Calculated properties

Heusler Co2FeIn [Fm-3m] | PET-OMat-S (machine-learned potential) | mean atomic volume 13.3 A^3/atom; vs measured: volume = 11.67 Å³/atom (diffraction)
YScSi2O4N2 [Pbca, orthorhombic] | r2SCAN | mean atomic volume 11.3 A^3/atom
6R-TaSe2 [R3m, rhombohedral], (0001) in-plane biaxial strain of -1% | r²SCAN+rVV10 | mean atomic volume 21.7 A^3/atom; vs measured: unstrained TaSe2 (P63/mmc): volume = 21.75 Å³/atom (diffraction)
Hf2MoSiC4 [P3m1] | PBEsol | mean atomic volume 13.5 A^3/atom
Cu4Zr2Se3S3 [Cm, monoclinic] | HSE06 | mean atomic volume 20.5 A^3/atom
Ag2In4BiSbTe4 [C222, orthorhombic] | LDA | mean atomic volume 33.4 A^3/atom
CaY3Ag4 [P4/mmm, tetragonal] | r²SCAN+rVV10 | mean atomic volume 23.6 A^3/atom
Sm4EuNi3C [Pmmn, orthorhombic] | r2SCAN | mean atomic volume 23.7 A^3/atom
TiNi3 [Pmmn, orthorhombic], under 5 GPa pressure | PET-MAD-S 1.6 (machine-learned potential) | mean atomic volume 11.2 A^3/atom; vs measured: TiNi3 (P63/mmc) at ambient pressure: volume = 11.67 Å³/atom (diffraction)
LuNiIn2 [Cmcm] | PET-MAD-S 1.6 (machine-learned potential) | mean atomic volume 19.6 A^3/atom
NaIn4I5 [R-3m], +2.4% biaxial strain in the (0001) plane | HSE06 | mean atomic volume 42.5 A^3/atom
Ca3SnSe4 [Pm-3m, cubic] | PBEsol | mean atomic volume 25.7 A^3/atom
Se [R-3m, rhombohedral] | BEEF-vdW | mean atomic volume 28.1 A^3/atom; vs measured: Se (P21/c): volume = 30.28 Å³/atom (diffraction)
K2MnBr5 [I4mm, tetragonal] | r²SCAN+U+rVV10 | mean atomic volume 33.0 A^3/atom
Rh15Pt8Sn5 [R-3m, rhombohedral] | r2SCAN | mean atomic volume 15.2 A^3/atom
Zr4C3O [Cmmm] | r2SCAN | mean atomic volume 12.8 A^3/atom
CuMnCrS4 [Imma, orthorhombic] | r2SCAN | mean atomic volume 17.0 A^3/atom
IrPdBi6 [R-3, rhombohedral] | r²SCAN+rVV10 | mean atomic volume 27.4 A^3/atom
Ag4SrAs2 [R-3m, rhombohedral] | HSE06 | mean atomic volume 21.2 A^3/atom
C8H6Se2 [P21/c], at 3 GPa | PET-OMat-S+D3(BJ) (machine-learned potential) | mean atomic volume 10.3 A^3/atom
HfNbWC2 [R3m, rhombohedral] | N12 | mean atomic volume 12.6 A^3/atom
CsBrF2 [Pnnm, orthorhombic] | WC | mean atomic volume 25.6 A^3/atom
Ni2MnIn [Fm-3m] | r2SCAN | mean atomic volume 13.7 A^3/atom; vs measured: volume = 13.96 Å³/atom (diffraction)
La2InSi2 [Immm, orthorhombic] | PBEsol | mean atomic volume 24.2 A^3/atom